Calculated properties

## tetragonal potassium borohydride (KBH4) (space group P-4m2)
DFT-r2SCAN results
formation energy from the elements: -0.39 eV atom⁻¹
lab value: KBH4 (Fm-3m): formation enthalpy = -227.4 kJ/mol (298 K)

## orthorhombic YNiAl3 (space group Pnma)
DFT-r2SCAN results
formation energy from the elements: -0.63 eV atom⁻¹
lab value: formation enthalpy = -299 kJ/mol (high-temperature direct synthesis calorimetry)

## trigonal La2GeI2 (space group P-3m1)
r²SCAN+rVV10 results
formation energy from the elements: -1.49 eV atom⁻¹

## tetragonal NaMn2AuP2 (space group I4mm)
r²SCAN+rVV10 results
formation energy from the elements: -0.54 eV atom⁻¹

## TlCrSnS4 (space group P2/m)
r²SCAN+rVV10 results
formation energy from the elements: -0.73 eV atom⁻¹

## rhombohedral KBa3Sn3Cl13 (space group R3)
DFT-r2SCAN results
formation energy from the elements: -2.04 eV atom⁻¹

## tetragonal lithium hydroxide (LiOH) (space group P4/nmm)
rev-vdW-DF2 results
formation energy from the elements: -1.62 eV atom⁻¹
lab value: formation enthalpy = -487.23 kJ/mol (298 K)

## trigonal BaSrPtAl (space group P3m1)
r²SCAN+rVV10 results
formation energy from the elements: -0.62 eV atom⁻¹